Calculations on CaLaAl3S7 (space group P21) with an estimate of Ce³⁺'s light (PBEsol ΔSCF and a learned potential's force constants, scaled to measurement) yield an estimated Ce³⁺ 5d→4f emission energy of 2.93 eV.